{"compound": "antifluorite sodium telluride", "system": "at a pressure of 4 GPa", "method": "DFT (PBEsol)", "νH": 0.354, "isotropic aggregate VP [km s⁻¹]": 3.856, "transverse acoustic velocity vT in polycrystalline form [km s⁻¹]": 1.834, "θD from the mean sound velocity [K]": 203.5}
{"compound": "matlockite-type strontium fluorochloride", "space_group": "P4/nmm", "method": "r²SCAN+D3", "volume [Å^3/atom]": 19.5, "observed": "volume = 19.74 Å³/atom (diffraction)"}
{"compound": "CsSn2Se5", "space_group": "C2", "method": "r²SCAN+rVV10", "mass per unit volume [g cm⁻³]": 4.83, "energy above the lowest-energy combination of other phases [meV atom⁻¹]": 62, "cohesive energy [eV atom⁻¹]": 3.27}
{"compound": "ordered Cd0.8Zn0.2Te", "space_group": "I-4", "method": "r²SCAN+rVV10", "volume [Å^3/atom]": 33.2}
{"compound": "titanium diantimonide", "space_group": "I4/mcm", "method": "r2SCAN meta-GGA", "N(E) within ~0.4 eV of EF [states/eV per atom]": 0.342}
{"compound": "TlBi2CuSe4", "space_group": "R3m", "method": "r²SCAN+rVV10", "mass per unit volume [g cm⁻³]": 7.73, "energy above the lowest-energy combination of other phases [meV atom⁻¹]": 24, "cohesive energy [eV atom⁻¹]": 3.19}
{"compound": "wurtzite magnesium telluride", "system": "neutral Va_Te center, Te-rich case, periodic cell with 36 atoms", "method": "DFT (PBE)", "defect formation enthalpy ΔHf [eV]": 3.61}
{"compound": "LaCo2Al3", "space_group": "Cmcm", "method": "r2SCAN meta-GGA", "mass per unit volume [g cm⁻³]": 5.51, "energy above the lowest-energy combination of other phases [meV atom⁻¹]": 55, "cohesive energy [eV atom⁻¹]": 4.48, "total density of states (TDOS) at EF [per eV per atom]": 0.35}
{"compound": "lithium phosphide", "space_group": "Fm-3m", "method": "r2SCAN meta-GGA", "calculated Eg (direct) [eV]": 4.01}
{"compound": "orthorhombic BeSiN2", "space_group": "Pna21", "method": "the Bethe-Salpeter equation for an X-ray absorption spectrum (on r²SCAN's bands)", "BSE absorption cross-section at the first Be K-edge peak [Mb]": 6.100}
{"compound": "NbIBr3", "space_group": "C2", "method": "DD-r²SCANH with spin-orbit coupling", "calculated energy gap [eV]": 1.55}
{"compound": "YbAlSi", "space_group": "Cmcm", "method": "r2SCAN meta-GGA", "mass per unit volume [g cm⁻³]": 6.54, "energy above the lowest-energy combination of other phases [meV atom⁻¹]": 20, "cohesive energy [eV atom⁻¹]": 3.96, "total density of states (TDOS) at EF [per eV per atom]": 0.81}
{"compound": "HfZrBI2", "space_group": "P3m1", "system": "wavelength: 633, thickness: 10", "method": "r²SCAN, from the optical spectrum", "plasma frequency of the conduction electrons [eV]": 3.28}
{"compound": "GeSi2C2Sn", "space_group": "Cm", "system": "+1.5% uniaxial strain along [010]", "method": "r2SCAN meta-GGA", "d_max from Ge to its first coordination shell [Å]": 2.548, "mean transverse strain ε_trans [%]": -0.271}
{"compound": "Cu4NiO5", "space_group": "Pmmn", "method": "r2SCAN meta-GGA", "mass per unit volume [g cm⁻³]": 6.53, "energy above the lowest-energy combination of other phases [meV atom⁻¹]": 66, "cohesive energy [eV atom⁻¹]": 4.22}
{"compound": "W6CoCu", "space_group": "Pm-3", "method": "DFT-LDA", "remark": "doubtful: the average over energy may be far from the value at the Fermi level itself, and can even change the other way", "N(E) within ~0.2 eV of EF [states/eV per atom]": 1.175}
{"compound": "YbCu4Cd", "space_group": "F-43m", "method": "PBEsol with the coupling to phonons", "γ [mJ/(mol K²)]": 12.80}
{"compound": "hexagonal niobium diboride", "system": "+1% (11-20) biaxial strain", "method": "CHGNet 0.3.0 (machine-learned potential)", "remark": "without LO-TO splitting", "maximum zone-center phonon frequency (no LO-TO splitting) [cm^-1]": 562}
{"compound": "ordered WS0.5Se1.5", "space_group": "P2/m", "system": "two-dimensional (2D) nanosheet, 1 ML", "method": "PET-MAD-S 1.6+D3(BJ) (machine-learned potential)", "cleavage energy [J m-2]": 0.44}
{"compound": "AgCuI2", "space_group": "P-4m2", "method": "HSE06 hybrid DFT", "calculated Eg (direct) [eV]": 2.42}
{"compound": "MgIr4Al3", "space_group": "Im-3m", "method": "DFT (PBEsol)", "volume [Å^3/atom]": 13.5}
{"compound": "Hf3Ir3BeSi2", "space_group": "P-62m", "method": "r2SCAN meta-GGA", "enthalpy of formation [eV atom⁻¹]": -1.08}
{"compound": "3C-SiC", "space_group": "F-43m", "system": "+1% uniaxial strain along [110]", "method": "WC", "calculated min. direct gap [eV]": 4.391, "observed": "unstrained SiC (3C, F-43m): smallest direct gap = 6.0 eV (298 K)"}
{"compound": "La5Ni2Rh3", "space_group": "Immm", "method": "r²SCAN+rVV10", "enthalpy of formation [eV atom⁻¹]": -0.54}